| Element | Electron affinity (eV) |
|---|---|
| cadmium (Cd) | unbound |
| indium (In) | 0.38 |
| tin (Sn) | 1.11 |
| antimony (Sb) | 1.05 |
| tellurium (Te) | 1.97 |
| iodine (I) | 3.06 |
| xenon (Xe) | unbound |
| cesium (Cs) | 0.47 |
| barium (Ba) | 0.14 |
| lanthanum (La) | 0.56 |